Computed values

formula, symmetry, system, method, result, experiment
Sr4Zr4O11, Pm, -, DFT-r2SCAN, per cent change in a-axis length for a unit-cell volume change of 1 per cent 0.28; percentage b-axis strain at 1% volumetric strain 0.44; percentage lattice strain Δc/c at 1% volume dilatation 0.28, -
Sc0.733Ca0.267S, Fm-3m, random alloy, DFT-r2SCAN, average scandium–sulfur nearest-neighbour (NN) separation 2.64 Å; average calcium–sulfur nearest-neighbour (NN) separation 2.73 Å, -
CrCo5Ir6, Immm, -, r2SCAN + SOC, MAE/V 11.4 MJ/m³; E_MAE 1.8 meV per magnetic atom; μ₀H_a 35 T; κ (magnetic hardness) 4.67; upper limit of the energy product 131 kJ/m³; μ₀M_spin 0.81 T, -
CeFeSi-type TbTiGe, -, -, DFT-r2SCAN, unscreened plasma energy of the conduction electrons 2.79 eV; minimum unscreened plasma energy over polarizations 1.78 eV; lowest bulk plasmon energy 15.60 eV; fraction of incident sunlight absorbed by an opaque specimen 53 %; visible light transmittance of a 10 nm film 26 %; hyperbolic bandwidth 0.00 eV, -
CaAg2SnSe4, I-42m, -, DFT-PBEsol, heat of formation -0.59 eV atom⁻¹, -
Mg2Pd2Au, Cmc2_1, -, DFT-r2SCAN, minimum Mg–Pd interatomic distance 2.63 Å; minimum Mg–Au interatomic distance 2.73 Å, -
Cu2AuGe, Pnma, -, DFT-r2SCAN, free-carrier plasma frequency 5.41 eV; √⟨v_F²⟩ 7.72 ×10⁵ m/s; resistivity–mean free path product (ρλ) 13.7 ×10⁻¹⁶ Ω m²; smallest intraband plasma frequency 4.51 eV; largest principal value of ωp 6.46 eV; resistivity–mean free path product along the best axis 10.3 ×10⁻¹⁶ Ω m², -
BaO, P63/mmc, -, DFT-r2SCAN, G 31.2 GPa; Young's modulus (Y) 82.1 GPa; negative ratio of transverse to axial strain 0.32; ρ_calc 6.05 g/cm3; K 74.8 GPa; elastic anisotropy (universal index) 0.19, "BaO (Fm-3m): density = 5.992 g/cm³, bulk modulus = 72 GPa (powder); BaO (rock salt, Fm-3m): shear modulus = 36.79 GPa (296 K, adiabatic, Hill average of single-crystal constants, ultrasonic pulse), Poisson's ratio = 0.287 (296 K, adiabatic, Hill average of single-crystal constants, ultrasonic pulse)"